| Crystal | Space group | Functional | Calculated bandgap [eV] | experimental value |
|---|---|---|---|---|
| Yb2CdS4 | Fd-3m | vdW-DF3-opt2 | 0.0 | band gap = 2.4 eV (powder, 300 K, optical) |